First-principles data

- CaRuCuSi2 (space group I-4m2, no. 119), under biaxial strain of -1% in the (001) plane: DFT (PBEsol) calculated bandgap 0.00 eV
- Zr3Ta3AlIr (space group R3, no. 146), 1/1 SL: MACE-MPA-0 (machine-learned potential) formation enthalpy -0.25 eV/atom
- BaBS3 (space group P1, no. 1): r2SCAN+rVV10 stiffness matrix element C45 -2.8 GPa, stiffness matrix element C46 -1.1 GPa, stiffness matrix element C56 0.0 GPa
- CdCu4 (space group I4/m, no. 87): r2SCAN meta-GGA lowest q = 0 optical phonon frequency ν_opt (minus sign if imaginary) 118.1 cm^-1
- Sc3PdPt2In3 (space group P-62m, no. 189), (10-10) surface plane, outermost layer half a plane of ScPdIn, subsurface In: r2SCAN meta-GGA outward relaxation of surface Sc atoms relative to the slab center -0.47 Å, outward relaxation of surface Pd atoms relative to the slab center -0.19 Å, outward relaxation of surface In atoms relative to the slab center 0.23 Å
- Ti3N (space group R-3c, no. 167), (11-23) surface plane: r2SCAN meta-GGA workfunction 4.04 eV
- Mg(ClO4)2·4H2O (space group C2/m, no. 12): r2SCAN+rVV10 average volume per atom 10.3 A^3/atom [measured: volume 10.97 Å³/atom (348 K, diffraction)]
- Cs2IrBr2F4 (space group I4/mmm): r2SCAN+rVV10 ΔE_hull 21 meV/atom, atomization energy per atom 3.76 eV/atom, calculated density 5.42 g cm⁻³, SOC-corrected formation energy -2.036 eV/atom
- RhCu6Pt (space group P-6m2, no. 187): DFT (PBEsol) formation enthalpy -0.02 eV/atom
- amorphous Si0.53Ca0.23B0.16Y0.08O0.84N0.54: r2SCAN meta-GGA (remark: a learned potential made the glass) static dielectric constant 9.487
- C7H7ClCuNO2 (space group P21/c, no. 14): HSE06 hybrid DFT calculated minimum vertical gap between the valence and conduction bands 2.58 eV, bandgap calculated with spin–orbit coupling (SOC) 2.55 eV
- CoAl (space group P213, no. 198), (001) surface plane, film thickness 4.5 Å: DFT (PBEsol) workfunction 4.16 eV
- MgMnO(PO4) (space group Cc, no. 9): r2SCAN+U and HSE06 high-frequency dielectric constant 3.43, ionic dielectric constant ε_ion 5.87, n 1.85, birefringence Δn 0.274, electronic zero-frequency reflectivity R(0) 0.089, electronic polarizability volume 9.31 Å³ per formula unit
- Mg3MoN3 (space group Cmcm, no. 63), at a temperature of 300 K: r2SCAN meta-GGA force from third-order IFCs as % of that from second-order IFCs at classical thermal displacements 16, percent 4-phonon contribution to τ⁻¹ of heat-carrying phonons 5, percentage of lattice thermal conductivity from wave-like tunnelling 4
- Na3MnCr3Se8 (space group R-3m): r2SCAN meta-GGA electric field gradient Vzz at Na -0.38 ×10²¹ V/m², electric field gradient asymmetry η at the sodium nucleus 0.03, magnitude of the Na quadrupole coupling constant 0.967 MHz, highest NQR transition frequency for Na 0.484 MHz, electric field gradient Vzz at Mn 0.86 ×10²¹ V/m², electric field gradient asymmetry η at the manganese nucleus 0.00
- Ba3SrMg2Si4O14 (space group Cm, no. 8), at a temperature of 300 K: r2SCAN meta-GGA median MFP of heat-carrying phonons 36 nm, median group velocity of heat-carrying phonons 2.8 km s⁻¹, median lifetime of the phonons responsible for heat conduction 13 ps